Simulation summary

Compound, Space group, System, Method, Remark, Result, measured
Sr3Cu2Fe2O5S2, I4/mmm, -, GW (G0W0@r2SCAN), -, renormalisation factor Z at the valence-band maximum 0.72; Z_CBM 0.63, -
SrCaMnSe3, Pnma, -, r2SCAN+rVV10, -, mean atoms-in-molecules (AIM) basin volume for Sr 19.3 Å³; mean atoms-in-molecules (AIM) basin volume for Ca 14.6 Å³; mean atoms-in-molecules (AIM) basin volume for Mn 13.8 Å³; mean atoms-in-molecules (AIM) basin volume for Se 35.2 Å³, -
Rb2NaRhF6, Fm-3m, -, DFT (r2SCAN), -, highest polar LO phonon frequency 566 cm-1, -
Co(OH)2, C2/m, -, r2SCAN+U+rVV10, -, "normalized volume derivative of the magnetic moment, (V/M)(dM/dV) 0.01; B 61.8 GPa", Co(OH)2 (P-3m1): bulk modulus = 73.3 GPa
HfW2N, P4/nmm, -, HSEsol, -, computed bandgap energy 0.0 eV, -
Bi2O2Se, I4/mmm, -, hybrid DFT (HSE06), -, electronic contribution to the dielectric constant 10.4; refractive index (RI) 3.23; birefringence δ 0.388; reflectivity below the band gap 0.277; electronic polarizability 16.8 Å³ per formula unit, "electronic permittivity = 13.3 (single crystal, in the basal plane, infrared reflectivity fit)"
Hf5In, P4/mmm, -, DFT (r2SCAN), -, volume 22 Å³/atom, -
C16H14O2S, P-1, -, r2SCAN+rVV10, -, volume 10 Å³/atom, -
BaPtV2O8, C2/m, -, hybrid DFT (HSE06), -, computed bandgap energy 3.3 eV, -
Ti3Nb2Sb, Ama2, -, DFT (r2SCAN), -, volume 18 Å³/atom, -
Sr2OsO5, Pnma, -, DFT (r2SCAN), "With all its spins parallel, the crystal lies 57 meV per spin above this order in r2SCAN, which is far more than in the model. So its spins don't follow the model, and none of these values can be relied on", Weiss temperature θW -85 K, -
Ta4V5, P-3m1, -, hybrid DFT (HSE06), doubtful: it relaxed to a cell whose proportions differ from the given one's by over 8%, lowest optical-branch frequency at the BZ center (negative for an imaginary mode) 53.61 cm-1, -
NaOsO3, Pnma, -, hybrid DFT (HSE06), -, computed lowest direct bandgap 1.76 eV, "band gap = 0.1 eV (extrapolated to 0 K, by optical conductivity)"
IrPdBi6, R-3, -, r2SCAN+rVV10, -, first-neighbor distance r(Ir–Bi) 2.72 Å; first-neighbor distance r(Pd–Bi) 2.80 Å, -
Ra2VSi2O8, P4bm, -, r2SCAN+U, -, V 3d orbital occupancy per atom 3.0; occupied V 3d band center relative to the valence band maximum -3.53 eV; Si 3p orbital occupancy per atom 0.9; occupied Si 3p band center relative to the valence band maximum -5.39 eV; O 2p orbital occupancy per atom 5.2; occupied O 2p band center relative to the valence band maximum -3.78 eV, -
K2PbHfTe4, P2/m, at 2 GPa, BEEF-vdW, -, computed bandgap energy 0.4 eV, -
SrRuRh2Ga4, R-3m, -, DFT (r2SCAN), -, reflectance at 450 nm 43 %; reflectance at 550 nm 51 %; reflectance at 633 nm 50 %; reflectance at 650 nm 49 %, -
YCu2As2Te2O4, I4/mmm, -, r2SCAN+D3(BJ), -, crystal density 6.444 g/cm^3; mean nearest-neighbor separation 2.265 Å; lattice constant a 3.715 Å; unit-cell parameter c 25.58 Å; As-site bond length averaged over the 4 nearest neighbours 2.039 Å, -
Sc4GaTe3, P2/c, -, DFT (r2SCAN), -, K0 64 GPa, -
AlIn2Se2S2, C2/m, -, MACE-MPA-0 (machine-learned potential), -, enthalpy of formation -0.6 eV/atom, -
Ca2AgTaO6, P21/m, -, r2SCAN with spin–orbit coupling, "The undoped crystal's own electrons and holes change the coefficient by 10 μV/K or more up to 10¹⁸ per cm³ at 600 K and up to 10¹⁹ at 900 K, and the second set's often at heavier doping and lower temperature too. Those values, of which some even have their sign reversed, hang on the gap, and on giving electrons and holes the same relaxation time. r2SCAN usually makes a gap too narrow. HSE06 gives these bands a gap of 1.67 eV", "σ/τ in the direction of maximum conductivity at zero doping and T = 600 K 0.0052 ×10¹⁸ per Ω m s; σ/τ in the direction of maximum conductivity at zero doping and T = 900 K 0.13 ×10¹⁸ per Ω m s; second-highest principal conductivity over scattering time at 600 K without doping 0.0043 ×10¹⁸ per Ω m s; second-highest principal conductivity over scattering time at 900 K without doping 0.11 ×10¹⁸ per Ω m s; undoped electrical conductivity normalised by relaxation time τ (third principal axis, 600 K) 0.0028 ×10¹⁸ per Ω m s; undoped electrical conductivity normalised by relaxation time τ (third principal axis, 900 K) 0.064 ×10¹⁸ per Ω m s", -
MgNiB4, Cmmm, -, DFT (r2SCAN), -, Ni-3d N(EF) per eV per Ni atom 0.69; B-2p N(EF) per eV per B atom 0.24, -
W2Mn3Si, P63/mmc, -, DFT (r2SCAN), -, shear modulus G 158 GPa; Young's modulus 391 GPa; Poisson's ratio ν 0.24; crystal density 12.2 g/cm^3; B 253 GPa; A^U 0.10, -
Na2CoSe2, Ibam, "neutral Co-on-Na antisite, 30-atom cell, from the pure elements", MACE-MPA-0 (machine-learned potential), not the ground state, energy of formation 2.4 eV, -